Calculated properties

| crystal | symmetry | method | remark | result | observed |
|---|---|---|---|---|---|
| Li2HfWO6 | R3 | HSE06 | - | theoretical least direct gap 4.75 eV; theoretical band gap with spin-orbit coupling 4.53 eV | - |
| Ba5B3O9F | Pnma | rev-vdW-DF2 | - | theoretical least direct gap 4.06 eV | optical gap 5.42 eV (orthorhombic, Sr5(BO3)3F type, single crystal, 80 K, optical absorption) |
| WPa2NaO8 | Cmmm | HSE06 | - | theoretical least direct gap 1.30 eV | - |
| BeSrRbCl5 | C2/c | HSE06 | - | theoretical least direct gap 6.81 eV; theoretical band gap with spin-orbit coupling 6.77 eV | - |
| Ba6SbSe4 | Cmcm | HSE06 | - | theoretical least direct gap 0.15 eV | - |
| C2H8Mn2N2Se2 | Pbca | HSE06 | - | theoretical least direct gap 3.99 eV | - |
| cesium trifluorozincate (CsZnF3) | P6_3/mmc | HSE06 | - | theoretical least direct gap 7.28 eV; theoretical band gap with spin-orbit coupling 7.25 eV | - |
| GaInTeO6 | P321 | HSE06 | - | theoretical least direct gap 3.55 eV; theoretical band gap with spin-orbit coupling 3.55 eV | - |
| LuNaP2Se6 | P-31c | r²SCAN+rVV10 | - | theoretical least direct gap 2.53 eV | - |
| stannite copper magnesium tin sulfide | - | HSE06 | - | theoretical least direct gap 1.58 eV; theoretical band gap with spin-orbit coupling 1.57 eV; density 3.95 g/cm³; energy above competing phases -10 meV/atom | band gap 1.6 eV |
| Sm5As2O10Cl | C2/m | HSE06 | 4f levels left out | theoretical least direct gap 4.54 eV | - |
| Rb2Cu2SeS | Amm2 | r²SCAN+rVV10 | - | theoretical least direct gap 1.75 eV | - |
| Be2SeS | P-4m2 | HSE06 | - | theoretical least direct gap 3.63 eV | - |
| CsRhHF6 | P-1 | HSE06 | - | theoretical least direct gap 2.60 eV | - |
| SmCuPCl | R-3m | HSE06 | 4f levels left out | theoretical least direct gap 1.84 eV | - |
| ZnCd2CaO4 | P2/m | HSE06 | - | theoretical least direct gap 2.21 eV; theoretical band gap with spin-orbit coupling 2.07 eV | - |
| norbergite-type Al3BO6 | - | HSE06 | - | theoretical least direct gap 7.75 eV | - |
| Na2Sr2O6 | C2/m | HSEsol | - | theoretical least direct gap 4.73 eV; theoretical band gap with spin-orbit coupling 4.51 eV; density 3.99 g/cm³; energy above competing phases 22 meV/atom | - |
| SrP2Se6 | C2/m | r2SCAN | - | theoretical least direct gap 1.15 eV | - |
| Y4Ti3SnO14 | R-3m | HSE06 | - | theoretical least direct gap 4.79 eV | - |
| Ba2ScInSe5 | Cmc21 | HSE06 | - | theoretical least direct gap 2.19 eV; theoretical band gap with spin-orbit coupling 2.06 eV; theoretical least direct gap with spin-orbit coupling 2.06 eV | - |
| IrNaK2O4 | I-4 | HSE06 | - | theoretical least direct gap 1.41 eV | - |
| NpOCl | R-3m | HSE06 | - | theoretical least direct gap 2.42 eV | - |
| AuK5O2Te | P4/mmm | HSE06 | - | theoretical least direct gap 2.60 eV; theoretical band gap with spin-orbit coupling 2.27 eV; theoretical least direct gap with spin-orbit coupling 2.52 eV | - |
| ThSrP2 | R-3m | HSE06 | - | theoretical least direct gap 1.20 eV; theoretical band gap with spin-orbit coupling 0.82 eV; theoretical least direct gap with spin-orbit coupling 1.09 eV | - |
| beta-GeSe2 | P21/c | HSE06 | - | theoretical least direct gap 2.44 eV; theoretical band gap with spin-orbit coupling 2.40 eV | band gap 2.5 eV (crystalline) |
| Li2SrSiS4 | I-42m | HSE06 | - | theoretical least direct gap 3.78 eV; theoretical band gap with spin-orbit coupling 3.78 eV | band gap 3.94 eV (powder, 295 K, diffuse reflectance), band gap 3.94 eV (tetragonal) |
| pyrochlore calcium pyrotantalate | - | HSE06 | - | theoretical least direct gap 3.85 eV; density 6.48 g/cm³; energy above competing phases 14 meV/atom | - |
| SrP2S6 | C2/c | r²SCAN+rVV10 | - | theoretical least direct gap 2.42 eV | - |
| Sm3Au3Sb4 | I-43d | HSE06 | 4f levels left out | theoretical least direct gap 1.09 eV | - |
| Sr9B8O2N12S5 | C2 | HSE06 | - | theoretical least direct gap 1.90 eV | - |
| Mn2MgNa2P2H2 | I4/mmm | r2SCAN | - | theoretical least direct gap 1.39 eV | - |